Compound	Symmetry	Case	Theory	Remark	Mean atomic volume [A^3/atom]	experiment
Co3Ge	Fm-3m	-	r²SCAN	-	11.3	-
CaO2	I4/mmm	-	OFR2	-	11.9	-
L12 TiPd₃	-	-	optB86b-vdW	-	14.7	volume = 13.94 Å³/atom (diffraction)
hexagonal Zr₃Ru₃Si₂Ge	P6̄2m	P6̄2m site ordering, fraction of unlike pairs = 50%	r²SCAN	-	16.2	-
monoclinic La₄SbAs₂Te	P2/m	-	GGA-PBEsol	-	30.7	-
ZrSi3C2Ge2	P-4m2	-	GFN1-xTB (tight binding)	doubtful: it relaxed to a cell whose proportions differ from the given one's by over 8%	16.2	-
Ba2Pt4ZnIn3	P-4m2	-	r²SCAN	-	23.8	-
AgAuCu4I4Br4	Imm2	-	PET-OMat-S (machine-learned potential)	-	30.4	-
cubic VSi	P2₁3	-	MACE-MPA-0 (machine-learned potential)	-	13.3	-
trigonal Ru₂NiAl₃	P3̄m1	under 7.5 GPa	HSE	-	12.2	-
ZrAg5	P-62m	-	HSE	-	18.2	-
tetragonal MgRu₂CoC	P4/mmm	-	SevenNet-l3i5 (machine-learned potential)	-	12.4	-